Simulation summary

vdW-DF-C09 gives L12 ScAl3 in Pm-3m a calculated electronic band gap of 0.00 eV.
PBEsol predicts that epsilon-TiH₂ in I4/mmm (3 GPa) has a calculated electronic band gap of 0.00 eV. Experiment gives TiH2 (Fm-3m) at ambient pressure a band gap of 0 eV (metallic, no gap).
HSE06 gives CuIrO₂ in R-3m a calculated electronic band gap of 2.47 eV.
LDA gives B1 NaCl a calculated electronic band gap of 5.04 eV. In experiments on it, the band gap is 8.61 eV (NaCl structure).